HSE06 hybrid DFT gives Bi2Te5 (#43) a calculated smallest direct gap of 0.979 eV.
DD-PBE0 gives GaAlO3 (#155) a calculated smallest direct gap of 7.291 eV. Experimentally, GaAlO3 (alloy, R-3c) has a band gap of 6.45 eV (film, XPS energy-loss onset).
r2SCAN meta-GGA predicts that InGaCdO4 (#74) (in the unit cell of InGaZnO4) has a calculated smallest direct gap of 2.112 eV.
WC predicts that Li2BaCaSb2 (#164) (in the unit cell of Li2BaCaAs2) (remark: doubtful: the gap is so narrow that the bands may be crossed or inverted) has a calculated smallest direct gap of 0.359 eV.
TASK gives SrTiP2O8 (#12) a calculated smallest direct gap of 3.518 eV.
revPBE0 predicts that CsTe (Pbam) has a calculated smallest direct gap of 2.650 eV.
HSE06 hybrid DFT predicts that Hf2ZrSnO8 (#121) has a calculated smallest direct gap of 5.512 eV.
HSE06 hybrid DFT gives Pb4SSe2Te (#10) ((001) biaxial strain, ε∥ = +1.6%, ε⊥ = 0) a calculated smallest direct gap of 0.751 eV.
revM06 predicts that C24H15F6O8AsS8 (#2) (remark: doubtful) has a calculated smallest direct gap of 1.233 eV.
HSE06 hybrid DFT predicts that In6NP4As (R3) (-1% biaxial strain in the (0001) plane) has a calculated smallest direct gap of 0.509 eV.
r2SCAN meta-GGA predicts that MgGeO3 (#99) has a calculated smallest direct gap of 3.324 eV. Experiment gives MgGeO3 (Pbca) an optical gap of 5.68 eV (polycrystal, 295 K, diffuse reflectance).
r2SCAN meta-GGA gives Al3PSb2 (#119) (+1% (110) biaxial strain) a calculated smallest direct gap of 1.134 eV.